Crystal & Space group & Method & Result & experiment \\
\hline
trigonal Al2 Fe1 Ni3 & P-3m1 & DFT-r2SCAN & modulus of rigidity 46.2 GPa; elastic modulus (E) 128 GPa & - \\
monoclinic N4 Sc1 Ti5 & C2/m & DFT-r2SCAN & modulus of rigidity 133 GPa; elastic modulus (E) 329 GPa; transverse contraction ratio 0.23; crystal density 4.85 g/cm³; bulk modulus of elasticity 205 GPa; universal anisotropic index 0.19 & - \\
orthorhombic Al1 C3 Sc3 & Pnma & DFT-r2SCAN & modulus of rigidity 98 GPa; elastic modulus (E) 241 GPa & - \\
hexagonal Co1 Ge2 In3 La3 & P-62m & DFT-r2SCAN & modulus of rigidity 44.7 GPa; elastic modulus (E) 110 GPa; transverse contraction ratio 0.23; crystal density 7.30 g/cm³; bulk modulus of elasticity 68.8 GPa; universal anisotropic index 0.35 & - \\
SmCu2Ge2 & I4/mmm & DFT-r2SCAN & modulus of rigidity 62.1 GPa; elastic modulus (E) 157 GPa; transverse contraction ratio 0.26; crystal density 8.22 g/cm³; bulk modulus of elasticity 110 GPa; universal anisotropic index 0.11 & - \\
tetragonal Cd1 Hg2 Mg1 Se4 & I-42m & r2SCAN+rVV10 & modulus of rigidity 13.9 GPa; elastic modulus (E) 38.3 GPa; transverse contraction ratio 0.38; crystal density 6.32 g/cm³; bulk modulus of elasticity 52.5 GPa; universal anisotropic index 1.4 & - \\
tetragonal Cr1 N5 Ti4 & I4/mmm & DFT-r2SCAN & modulus of rigidity 197 GPa; elastic modulus (E) 481 GPa & - \\
orthorhombic Al1 Cu1 S1 Se1 & I212121 & DFT-r2SCAN & modulus of rigidity 34.5 GPa; elastic modulus (E) 90.5 GPa; transverse contraction ratio 0.31; crystal density 4.20 g/cm³; bulk modulus of elasticity 79.6 GPa; universal anisotropic index 0.78 & - \\
cubic Be13 Gd1 & Fm-3c & DFT-r2SCAN & modulus of rigidity 132 GPa; elastic modulus (E) 284 GPa; transverse contraction ratio 0.08; crystal density 3.42 g/cm³; bulk modulus of elasticity 112 GPa; universal anisotropic index 0.02 & density = 3.363 g/cm³ (X-ray density) \\
CoNi2Cu & R3m & DFT-r2SCAN & modulus of rigidity 84.7 GPa; elastic modulus (E) 223 GPa; transverse contraction ratio 0.32; crystal density 9.23 g/cm³; bulk modulus of elasticity 204 GPa; universal anisotropic index 0.72 & - \\
ScTaNb2C4 & P2/m & DFT-r2SCAN & modulus of rigidity 209 GPa; elastic modulus (E) 504 GPa; transverse contraction ratio 0.20; crystal density 8.37 g/cm³; bulk modulus of elasticity 283 GPa; universal anisotropic index 0.09 & - \\
orthorhombic Ba1 K1 P1 Se4 & Pnma & r2SCAN+rVV10 & modulus of rigidity 8.6 GPa; elastic modulus (E) 22.6 GPa; transverse contraction ratio 0.31; crystal density 4.02 g/cm³; bulk modulus of elasticity 18.6 GPa; universal anisotropic index 2.9 & - \\
Au2SnF8 & P-1 & r2SCAN+rVV10 & modulus of rigidity 15 GPa; elastic modulus (E) 39 GPa & - \\
Pr2Pd2Pb & P4/mbm & DFT-r2SCAN & modulus of rigidity 28.9 GPa; elastic modulus (E) 77.3 GPa; transverse contraction ratio 0.34; crystal density 9.45 g/cm³; bulk modulus of elasticity 80.4 GPa; universal anisotropic index 0.19 & - \\
orthorhombic Ca1 Cu5 Mg7 & Imm2 & DFT-r2SCAN & modulus of rigidity 27.1 GPa; elastic modulus (E) 70.8 GPa; transverse contraction ratio 0.31; crystal density 3.80 g/cm³; bulk modulus of elasticity 61.1 GPa; universal anisotropic index 1.4 & - \\
monoclinic Hf2 N4 Zr3 & C2/m & DFT-r2SCAN & modulus of rigidity 120 GPa; elastic modulus (E) 306 GPa & - \\
tetragonal Br4 Cu2 Hg1 & I-42m & r2SCAN+rVV10 & modulus of rigidity 6 GPa; elastic modulus (E) 17 GPa & - \\
orthorhombic Nb2 Ta1 W2 & Cmcm & DFT-r2SCAN & modulus of rigidity 56.9 GPa; elastic modulus (E) 158 GPa; transverse contraction ratio 0.39; crystal density 14.3 g/cm³; bulk modulus of elasticity 230 GPa; universal anisotropic index 0.50 & - \\
monoclinic Mg6 Mn2 Ni3 O12 & C2 & r2SCAN+U & modulus of rigidity 99 GPa; elastic modulus (E) 247 GPa & - \\
monoclinic Ge1 S7 Sb4 & P21/m & r2SCAN+rVV10 & modulus of rigidity 16.6 GPa; elastic modulus (E) 41.7 GPa; transverse contraction ratio 0.25; crystal density 4.46 g/cm³; bulk modulus of elasticity 24.9 GPa; universal anisotropic index 1.5 & - \\
rhombohedral Al1 Ba1 Pd2 & R-3m & DFT-r2SCAN & modulus of rigidity 22.0 GPa; elastic modulus (E) 58.7 GPa; transverse contraction ratio 0.33; crystal density 6.58 g/cm³; bulk modulus of elasticity 57.9 GPa; universal anisotropic index 0.27 & - \\
rhombohedral Ca1 In2 O6 Ti1 & R3 & DFT-r2SCAN & modulus of rigidity 63.7 GPa; elastic modulus (E) 169 GPa; transverse contraction ratio 0.33; crystal density 5.52 g/cm³; bulk modulus of elasticity 162 GPa; universal anisotropic index 0.34 & - \\
triclinic tungsten tetrachloride (WCl4) & P-1 & r2SCAN+U+rVV10 & modulus of rigidity 9.9 GPa; elastic modulus (E) 25.2 GPa; transverse contraction ratio 0.27; crystal density 4.39 g/cm³; bulk modulus of elasticity 16.7 GPa; universal anisotropic index 1.3 & WCl4 (C2/m): density = 4.624 g/cm³ (298 K) \\
CsSe4 & P21/c & r2SCAN+rVV10 & modulus of rigidity 9 GPa; elastic modulus (E) 23 GPa & - \\
cubic Fe3 Ni13 & Im-3m & DFT-r2SCAN & modulus of rigidity 106 GPa; elastic modulus (E) 272 GPa & - \\
AlB2-type chromium diboride & - & DFT-r2SCAN & modulus of rigidity 198 GPa; elastic modulus (E) 460 GPa & shear modulus = 175 GPa (single crystal, 300 K, rectangular parallelepiped resonance), Young's modulus = 540 GPa \\
hexagonal Fe2 Ti1 & P63/mmc & DFT-r2SCAN & modulus of rigidity 88 GPa; elastic modulus (E) 220 GPa & - \\
hexagonal Mo1 Ni1 P1 & P-62m & DFT-r2SCAN & modulus of rigidity 101 GPa; elastic modulus (E) 269 GPa & - \\
trigonal Ba1 Ca2 Sb2 & P-3m1 & r2SCAN+rVV10 & modulus of rigidity 19 GPa; elastic modulus (E) 48 GPa & - \\
rhombohedral Co1 Fe4 O8 Zn1 & R3m & r2SCAN+U & modulus of rigidity 70.0 GPa; elastic modulus (E) 187 GPa; transverse contraction ratio 0.33; crystal density 5.27 g/cm³; bulk modulus of elasticity 186 GPa; universal anisotropic index 0.47 & Co0.5Zn0.5Fe2O4 (alloy, Fd-3m): Young's modulus = 164 GPa (polycrystal, sintered, measured density 5.19 g/cm3) \\
Pd2TiIn & Fm-3m & DFT-r2SCAN & modulus of rigidity 32 GPa; elastic modulus (E) 90 GPa & - \\
tetragonal Mg1 Pd2 Pr2 & P4/mbm & DFT-r2SCAN & modulus of rigidity 25 GPa; elastic modulus (E) 66 GPa & - \\